{"compound": "MoRu4Al3", "space_group": "#123", "method": "r2SCAN", "minimum ruthenium–aluminum bond distance d_min [Å]": 2.60, "minimum molybdenum–ruthenium bond distance d_min [Å]": 2.61}
{"compound": "SrV2O6(100) deposited on BaF2(111)", "method": "r2SCAN+rVV10", "work of interfacial separation [J/m²]": 0.234, "shortest distance across the interface [Å]": 2.34, "interface dipole barrier [eV]": 0.634}
{"compound": "Ca2La2RhPt2", "space_group": "C2/m", "method": "r2SCAN", "unscreened free-electron (Drude) plasma energy [eV]": 3.18, "smallest principal Drude plasma energy ħω_p [eV]": 2.96, "first (lowest) plasmon energy [eV]": 10.41, "fraction of incident sunlight absorbed by an opaque specimen [%]": 48, "T_vis of a 10 nm film [%]": 32, "hyperbolic window width [eV]": 0.00}
{"compound": "DyNiSb", "space_group": "F-43m", "method": "optB88-vdW", "remark": "4f levels left out", "calculated bandgap [eV]": 0.3, "experiment": "band gap 0.13 eV (quoted experiment)"}
{"compound": "NaLiS", "space_group": "#129", "method": "HSE06", "length of lattice vector a [Å]": 4.016, "cell length c [Å]": 6.493, "calculated density [g/cm³]": 1.966, "nearest-neighbor distance averaged over all atoms [Å]": 2.572, "experiment": "a = 4.026, c = 6.495 Å (anti-PbFCl)"}
{"compound": "Ca2ZnSb2", "space_group": "#62", "method": "r2SCAN+rVV10", "conduction-band effective mass along b [m_0]": 0.15, "conduction-band effective mass along a [m_0]": 0.86, "c-axis electron effective mass [m_0]": 1.1}
{"compound": "Mg3Cd2HgTe6", "space_group": "Cm", "system": "-1.5% uniaxial strain along [100]", "method": "r2SCAN", "CBM effective mass [m_0]": 0.14}
{"compound": "NaInSn2I6", "space_group": "#146", "method": "r2SCAN+rVV10", "formation energy relative to the convex hull [meV per atom]": 51, "cohesive energy [eV/atom]": 2.60, "calculated density [g/cm³]": 4.57, "ΔH_f (incl. SOC) [eV/atom]": -0.644}
{"compound": "FePt2", "space_group": "#12", "method": "r2SCAN", "ρ × λ (worst axis) [×10⁻¹⁶ Ω m²]": 16.6, "spin polarization of the current [%]": 38}
{"compound": "BaHgSe2", "space_group": "#26", "method": "HSE06+D3", "calculated bandgap [eV]": 1.6, "experiment": "band gap 1.56 eV (optical diffuse reflectance spectroscopy)"}
{"compound": "C4H6FO6Tb", "space_group": "#12", "method": "r2SCAN+rVV10", "remark": "has imaginary modes; without LO-TO splitting", "highest Γ-point phonon frequency [cm^-1]": 3521}
{"compound": "LaY2Ag2Al7", "space_group": "#166", "method": "r2SCAN", "unscreened free-electron (Drude) plasma energy [eV]": 3.69, "smallest principal Drude plasma energy ħω_p [eV]": 3.33, "first (lowest) plasmon energy [eV]": 13.55, "−ε_1/ε_2 at 633 nm": 0.00, "fraction of incident sunlight absorbed by an opaque specimen [%]": 42, "T_vis of a 10 nm film [%]": 17}
{"compound": "HP-LaPtSn", "method": "r2SCAN", "La 5d orbital occupancy per atom": 2.2, "occupied La 5d band centre relative to E_F [eV]": -2.98, "La 4f orbital occupancy per atom": 0.2, "occupied La 4f band centre relative to E_F [eV]": -2.37, "Pt 5d orbital occupancy per atom": 8.9, "occupied Pt 5d band centre relative to E_F [eV]": -3.75}
{"compound": "MgCaO2", "space_group": "#166", "system": "-1.6% biaxial strain in the (0001) plane", "method": "r2SCANh", "calculated bandgap [eV]": 5.9}
{"compound": "TiTaMn4", "space_group": "#216", "method": "r2SCAN", "imaginary part of the interband dielectric function at 3 eV": 21, "imaginary part of the interband dielectric function at 5 eV": 10}
{"compound": "NiPtCl6", "space_group": "#163", "method": "r2SCAN+U+rVV10", "formation energy relative to the convex hull [meV per atom]": 0.0, "calculated density [g/cm³]": 4.37, "ΔH_f (incl. SOC) [eV/atom]": -0.800}
{"compound": "Y4BiP2", "space_group": "#63", "method": "r2SCAN+rVV10", "formation energy relative to the convex hull [meV per atom]": 14, "cohesive energy [eV/atom]": 5.29, "calculated density [g/cm³]": 5.67, "ΔH_f (incl. SOC) [eV/atom]": -1.419}
{"compound": "SrLaAu4Sn4", "space_group": "P4mm", "method": "PET-OMat-S (machine-learned potential)", "formation energy from the elements [eV/atom]": -0.6}
{"compound": "RbGdW2O8", "space_group": "#15", "method": "r2SCAN", "calculated rate of change of the minimum vertical gap with the natural logarithm of volume [eV]": 0.96, "volume dependence of the magnetic moment, ∂ln m/∂ln V": 0.01, "bulk modulus B [GPa]": 98.1}
{"compound": "C11H8FeN4O7", "space_group": "#2", "method": "HSE06", "calculated bandgap [eV]": 1.1}
{"compound": "GaSiS", "space_group": "#166", "system": "on the lattice of GaGeS", "method": "r2SCAN+rVV10", "calculated bandgap [eV]": 1.1}
{"compound": "rock salt InSe", "system": "+2% uniaxial strain along [001]", "method": "rev-vdW-DF2", "remark": "without LO-TO splitting", "highest Γ-point phonon frequency [cm^-1]": 105, "experiment": "unstrained InSe (γ (3R), R3m): highest zone-centre phonon 225 cm⁻¹ (single crystal, A1 nonpolar mode, Raman scattering)"}
{"compound": "SrYCu2O5", "space_group": "#123", "method": "r2SCAN", "average Bader charge of Sr [e]": 1.64, "average Bader charge of Y [e]": 2.24, "average Bader charge of Cu [e]": 1.23, "average Bader charge of O [e]": -1.27}
{"compound": "SrSnP", "space_group": "#129", "method": "HSE06+SOC", "thermoelectric power of the undoped crystal at room temperature [μV K⁻¹]": -2}
{"compound": "amorphous Zr50Hf27La23 oxide", "method": "r2SCAN+rVV10", "remark": "a learned potential made the glass; this method failed its lab check; its conductivities tend to be low", "vibrational thermal conductivity at 100 K in the Allen–Feldman model [W/m·K]": 0.425, "vibrational thermal conductivity at 150 K in the Allen–Feldman model [W/m·K]": 0.591, "vibrational thermal conductivity at 200 K in the Allen–Feldman model [W/m·K]": 0.710, "vibrational thermal conductivity at 250 K in the Allen–Feldman model [W/m·K]": 0.793, "vibrational thermal conductivity at 400 K in the Allen–Feldman model [W/m·K]": 0.920, "vibrational thermal conductivity at 500 K in the Allen–Feldman model [W/m·K]": 0.958}
{"compound": "ordered CdTe0.75Se0.25", "space_group": "#25", "system": "F dopant on a Se site (FSe)", "method": "r2SCAN+rVV10 with HSE06 band edges", "photoluminescence linewidth at room temperature for recombination of a valence-band hole with the defect in charge state -1 [eV]": 0.33}
{"compound": "ordered Ta0.75Nb0.25Mo", "space_group": "#123", "method": "PET-OMat-S (machine-learned potential)", "formation energy from the elements [eV/atom]": -0.2}
{"compound": "Pb2(PO4)I", "space_group": "#14", "method": "r2SCAN shifted to the HSE06 gap+SOC", "refractive index in the long-wavelength limit": 2.16, "optical dielectric constant": 4.67, "n(589 nm)": 2.28, "birefringence in the long-wavelength limit": 0.121, "birefringence at a wavelength of 589 nm": 0.163, "Abbe number": 13}
{"compound": "La3BiO3", "space_group": "#12", "method": "r2SCAN", "percent a-axis strain at 1% volumetric strain": 0.40, "percent change in lattice parameter b per 1% change in volume": 0.15, "percent change in lattice parameter c per 1% change in volume": 0.41}
{"compound": "Sc3Cu2Al4", "space_group": "#12", "method": "r2SCAN", "incompressibility [GPa]": 91}
{"compound": "Mg2Ir3Sb", "system": "(10-10) slab, about 8 Å thick (on the ordered crystal's own axes), with Zn for the outermost Mg", "method": "PBEsol", "nearest-neighbor distance averaged over all atoms [Å]": 2.566, "thickness d from the bottommost to the topmost atom [Å]": 6.162, "distance from a substituted site to the nearest host atom in the film [Å]": 2.571}
{"compound": "Ca24Sn3XeO32", "space_group": "P4/mmm", "method": "r2SCANh", "calculated bandgap [eV]": 2.5}